Computed values

With HSE06, we obtain for RbAgPu2Cl8 [#10] a computed band gap of 3.42 eV.

With r²SCAN, we obtain for Ta2C [#62] a volume of 13.8 Å³/atom. Experiment gives Ta2C (P-3m1) a volume of 13.77 Å³/atom (293 K, diffraction).

Calculations on SrRh2IrGa4 [#166] with r²SCAN yield a states at the Fermi level per eV per atom of its element (Sr 4d) of 0.65, a states at the Fermi level per eV per atom of its element (Rh 4d) of 0.55, a states at the Fermi level per eV per atom of its element (Ir 5d) of 0.34, a states at the Fermi level per eV per atom of its element (Ga 4s) of 0.027 and a states at the Fermi level per eV per atom of its element (Ga 4p) of 0.23.

With GGA-PBEsol, we obtain for Mn_Fe (site 2 of 3) in Fe7Ni [#139] (sublattice concentration 1/28) a density of states within about 0.4 eV of the Fermi level of 1.126 states/eV per atom, a spin polarisation near the Fermi level of -3.56 %, a net spin moment of the cell of 65.85 μB and a largest spin moment on one atom of 2.457 μB.

With r²SCAN, we obtain for La2Pd2Ge [Immm] a mean interband ε2 from 800 to 2500 nm of 29.

Calculations on Ti3Nb2C3N2 [#160] with anisotropic Eliashberg theory in r2SCAN yield a superconducting temperature by anisotropic Eliashberg theory in r2SCAN, with any correction for spin-orbit coupling of 0.0 K.

With r²SCAN, we obtain for Zr9Co7In14 [Fm-3m] a shear modulus of 55.1 GPa, a Young's modulus of 141 GPa, a Poisson ratio of 0.28, a density of 8.06 g/cm³, a hydrostatic bulk modulus of 107 GPa and a universal anisotropy index of 0.01.

Calculations on AmZr2F12 [#12] with r²SCAN yield a net moment of 0.33 μB/atom.

With HSE06, we obtain for BaZnSi [#47] a computed band gap of 0.00 eV.

With r²SCAN, we obtain for V4ZnC2S [#187] a states at the Fermi level of 0.72 per eV per atom.

Calculations on Sc6Ru5Au [#71] with r²SCAN yield a permittivity at 633 nm (ε1) of 0.65 and a permittivity at 633 nm (ε2) of 14.

Calculations on Ti_Ga in amorphous gallium-oxygen (40 at.% Ga and 60 at.% O) (mean across sites) with HSE06 (remark: this method missed its lab check; a learned potential made the glass; only 1 of 6 sites gave a value) yield a vertical level above valence band (charge -1 to 0) of 1.90 eV and a vertical level below conduction band (charge -1 to 0) of 1.96 eV.

Calculations on CsOsTaO6 [Imma] with r²SCAN yield a magnetisation of 0.17 T and a spin polarisation at Fermi level of 100 %.

With HSE06 with spin–orbit coupling, we obtain for Al5P3Se3 [#25] a undoped Seebeck coefficient (b, 900 K) of -1064 μV/K and a undoped Seebeck coefficient (c, 900 K) of -902 μV/K.

Calculations on N hopping between interstitial positions in MgO (q = +1, unpaired electrons: 2) with r²SCAN yield a migration barrier (in all three dimensions) of 2.39 eV.

With r2SCAN+rVV10, we obtain for Sb2AsTe [#166] a reflectance (450 nm) of 90 %, a reflectance (550 nm) of 90 %, a reflectance (633 nm) of 90 % and a reflectance (650 nm) of 90 %.

With r2SCAN+rVV10, we obtain for AgNb2Te4 [Pm] a states at the Fermi level per eV per atom of its element (Ag 4d) of 0.085, a states at the Fermi level per eV per atom of its element (Nb 4d) of 0.87, a states at the Fermi level per eV per atom of its element (Te 5s) of 0.010 and a states at the Fermi level per eV per atom of its element (Te 5p) of 0.27.

Calculations on O_Sb in GaAl4Sb5 [#44] (defect at 4d (0, 0.1, 0.75), synthesis conditions under which it forms most readily) with r2SCAN+rVV10 with HSE06 band edges (remark: further charges may be stable) yield a formation energy with Fermi level in mid gap of 2.94 eV.

Calculations on VFe2ScN [#123] with r²SCAN yield a volume of 12.3 Å³/atom.

With r2SCAN+rVV10 with HSE06 band edges, we obtain for R-3m RbLaO2(0001) on P-3m1 MgBr2(0001) a valence offset (film less substrate) of 4.97 eV and a conduction offset (film less substrate) of 4.26 eV.

Calculations on mobile holes (h⁺) in C18H24CdN10O6 [#2] with r2SCAN with spin–orbit coupling (remark: The holes are so heavy that they may hop rather than move in bands, which the calculation assumes) yield a Seebeck coefficient at 300 K (doping 1e+18 per cm³) of 663 μV/K, a Seebeck coefficient at 300 K (doping 1e+19 per cm³) of 464 μV/K and a Seebeck coefficient at 300 K (doping 1e+20 per cm³) of 267 μV/K.

Calculations on CaFe2O4-type SrY2O4 with HSEsol yield a computed band gap of 5.24 eV. When it is measured, the band gap is 6.1 eV (vacuum-ultraviolet reflectance).

With vdW-DF3-opt2, we obtain for a (0001)-oriented surface of In3Ta2S4 [#166] a work function of 3.79 eV.

Calculations on Y6AgAu5 [#65] with r²SCAN yield a reflectance (450 nm) of 30 %, a reflectance (550 nm) of 37 %, a reflectance (633 nm) of 52 % and a reflectance (650 nm) of 56 %.